{"compound": "Mg2NbZn3", "space_group": "P4/mmm", "method": "AM05", "density of states within about 0.2 eV of the Fermi energy [states/eV per atom]": 0.410}
{"compound": "AgAl(SeO4)2", "space_group": "No. 147", "method": "r2SCAN meta-GGA", "C11 [GPa]": 108, "C12 [GPa]": 20.3, "C13 [GPa]": 29.7, "C33 [GPa]": 37.5, "C44 [GPa]": 26.4, "C14 [GPa]": 7.3}
{"compound": "Ba2CaGaO", "space_group": "No. 123", "method": "vdW-DF3-opt1", "remark": "doubtful: the cell and its end members may not have kept one structure", "alloy formation enthalpy from the Pm-3m parent compounds Ca3GaO and Ba3GaO [meV per atom]": 14.44}
{"compound": "MgCoF5", "space_group": "No. 71", "method": "r2SCAN+U shifted to the HSE06 gap", "photon energy at which the direct absorption coefficient reaches 1 μm⁻¹ [eV]": 4.48, "calculated optical absorption onset relative to Eg [eV]": 0.10, "photon energy at which the direct absorption coefficient reaches 10 μm⁻¹ [eV]": 5.22, "589 nm absorption coefficient due to k-conserving transitions [per μm]": 0.00, "ideal solar cell efficiency for a 0.5 μm thick absorber with direct absorption only [%]": 0.0}
{"compound": "Ir2MnGa", "space_group": "No. 123", "method": "r2SCAN meta-GGA", "Ga quadrupolar coupling constant CQ (absolute value) [MHz]": 9.27, "highest Ga NQR frequency [MHz]": 4.91}
{"compound": "Ba3In2Al3", "space_group": "P63/mmc", "method": "r2SCAN meta-GGA", "reflectivity at 450 nm [%]": 52, "reflectivity at 550 nm [%]": 50, "reflectivity at 633 nm [%]": 52, "reflectivity at 650 nm [%]": 52}
{"compound": "CuCNS", "space_group": "P63mc", "lab value": "band gap = 3.6 eV", "method": "HSE06 hybrid DFT", "calculated bandgap [eV]": 3.49}
{"compound": "rhombohedral alite (tricalcium silicate)", "lab value": "refractive index = 1.723 (hatrurite, at 589 nm, in the basal plane), refractive index = 1.718 (hatrurite, at 589 nm, along c)", "method": "r2SCAN shifted to the HSE06 gap", "real part of the refractive index at 589 nm with the electric field perpendicular to c": 1.75, "refractive index for 589 nm light polarised parallel to the c-axis": 1.74}
{"compound": "Hf4Ni", "space_group": "No. 72", "method": "PET-OMat-S (machine-learned potential)", "mean atomic volume [Å³/atom]": 19.9}
{"compound": "La2IrSn2", "space_group": "No. 12", "method": "r2SCAN meta-GGA", "resistivity × MFP, worst axis [×10⁻¹⁶ Ω m²]": 70.7}
{"compound": "Ba2Cd3O5", "space_group": "No. 12", "system": "(1 0 -6) surface plane", "method": "r2SCAN meta-GGA", "surface ionisation energy [eV]": 4.35}
{"compound": "CrAs2S4", "space_group": "P-1", "method": "BEEF-vdW", "maximum site-projected spin moment [μB]": 3.202}
{"compound": "La5IrGa2", "space_group": "No. 55", "system": "neutral missing lanthanum atom (next to 2 Ir), 32-atom supercell, referenced to the pure elements", "method": "HSE06 hybrid DFT", "remark": "doubtful: it includes the strain energy of another functional's geometry", "E_form [eV]": 1.91}
{"compound": "β-KrF2", "space_group": "P42/mnm", "method": "r2SCAN with spin–orbit coupling", "spin-splitting energy ΔE (VB) [meV]": 0.00, "valence-band spin-splitting strength αv [eV Å]": 0.00, "spin-orbit-induced spin splitting in the conduction band [meV]": 0.00, "linear spin-splitting coefficient of the conduction band [eV Å]": 0.00}
{"compound": "SrAg2SnSe2S2", "space_group": "No. 5", "system": "(0 0 1) surface plane, top layer half a layer of Sr, then Se, Ag and SnS, from the bulk band edges", "method": "HSE06 hybrid DFT", "E_vac − E_CBM [eV]": 3.01}
{"compound": "Sc6FeGa2", "space_group": "No. 189", "method": "r2SCAN meta-GGA", "NN Sc–Fe separation [angstrom]": 2.62, "NN Sc–Ga separation [angstrom]": 2.96}
{"compound": "K2Ca(SO4)2·H2O", "space_group": "P21/m", "method": "r2SCAN meta-GGA", "Ca quadrupolar coupling constant CQ (absolute value) [MHz]": 1.48, "highest Ca NQR frequency [MHz]": 0.297, "Vzz(H) [×10²¹ V/m²]": 3.45, "H-site field-gradient asymmetry parameter": 0.11, "H quadrupolar coupling constant CQ (absolute value) [MHz]": 0.238, "highest H NQR frequency [MHz]": 0.185}
{"compound": "Cu2In2Se3S", "space_group": "C2", "system": "F on S's site, in the growth that favours it most", "method": "r2SCAN with HSE06 band edges", "E_form at the VBM (q = +1) [eV]": 0.56, "E_form at the VBM (q = 0) [eV]": 1.43, "E_form at the VBM (q = -1) [eV]": 2.43}
{"compound": "Sn3GeS4", "space_group": "No. 6", "system": "T = 600 K", "method": "r2SCAN+rVV10", "percentage ratio of third-order to harmonic forces under classical thermal sampling": 30, "Γ_4ph as a percentage of Γ_total for heat-carrying phonons": 16, "percentage contribution of tunneling to thermal conductivity": 15}
{"compound": "Ra4GdIr3O12", "space_group": "R-3m", "method": "r2SCAN meta-GGA", "formation energy from the elements [eV atom⁻¹]": -2.17}
{"compound": "CF5NS2", "space_group": "No. 2", "system": "at 4 gigapascals", "lab value": "CF5NS2 (P-1) at ambient pressure: volume = 15.72 Å³/atom (diffraction)", "method": "MACE-MPA-0+D3(BJ) (machine-learned potential)", "mean atomic volume [Å³/atom]": 12.3}
{"compound": "Ta2NiP", "space_group": "No. 38", "method": "r2SCAN meta-GGA", "ε2 at 0.5 eV excluding the intraband (Drude) term": 45, "ε2 at 0.75 eV excluding the intraband (Drude) term": 35, "ε2 at 1 eV excluding the intraband (Drude) term": 25, "ε2 at 1.25 eV excluding the intraband (Drude) term": 25, "ε2 at 1.5 eV excluding the intraband (Drude) term": 28, "ε2 at 2 eV excluding the intraband (Drude) term": 26}
{"compound": "RhIrAl2", "space_group": "No. 225", "method": "r2SCAN meta-GGA", "calculated fundamental gap including spin–orbit effects [eV]": 0.00}
{"compound": "Pd6Cu5As", "space_group": "No. 71", "method": "r2SCAN meta-GGA", "formation energy from the elements [eV atom⁻¹]": -0.20}
{"compound": "magnesium selenite", "space_group": "No. 62", "system": "magnesium-site aluminum, in the growth regime where the defect forms most readily", "method": "r2SCAN with HSE06 band edges", "remark": "further charges may be stable", "defect formation energy at mid-gap [eV]": 2.13}
{"compound": "Ni3Si/Si (111) Schottky contact, with Ge segregation", "method": "r2SCAN meta-GGA", "γ_int [J/m^2]": 0.60}
{"compound": "Ni2Cu3", "space_group": "No. 166", "method": "r2SCAN meta-GGA", "Curie–Weiss temperature [K]": 153}
{"compound": "Gd(OH)2Cl", "space_group": "No. 11", "method": "r2SCAN meta-GGA", "formation energy from the elements [eV atom⁻¹]": -2.27}
{"compound": "PmTbS3", "space_group": "Pnma", "method": "r2SCAN meta-GGA", "remark": "4f levels left out", "energy above the convex hull [meV per atom]": 0.0, "theoretical density [g cm⁻³]": 5.88}
{"compound": "Ca2LaYGa2O8", "space_group": "P21/m", "system": "(12-1) surface", "method": "r2SCAN meta-GGA", "surface ionisation energy [eV]": 5.71}
{"compound": "L10 NbIr", "system": "(1 0 1) surface plane, top layer NbIr, then NbIr", "method": "r2SCAN meta-GGA", "work function φ [eV]": 4.23}
{"compound": "Ca7PbSn4Se16", "space_group": "No. 12", "method": "HSEsol", "theoretical density [g cm⁻³]": 4.65, "energy above the convex hull of competing phases [meV per atom]": 49}